| Crystal | Space group | Theory | Volume [Å³/atom] | observed |
|---|---|---|---|---|
| C54 RuAl₂ | - | r2SCAN | 13.7 | - |
| LaCuS₂ | P2₁/c | r2SCANh | 20.8 | volume 20.70 Å³/atom (diffraction) |
| Cs₂KMnCl₆ | I4/mmm | r2SCAN+U+rVV10 | 30.1 | - |
| KHAs₂O₆ | C2 | HSE06 | 19.1 | KHAs2O6 (P21/c): volume 13.29 Å³/atom (293 K, diffraction) |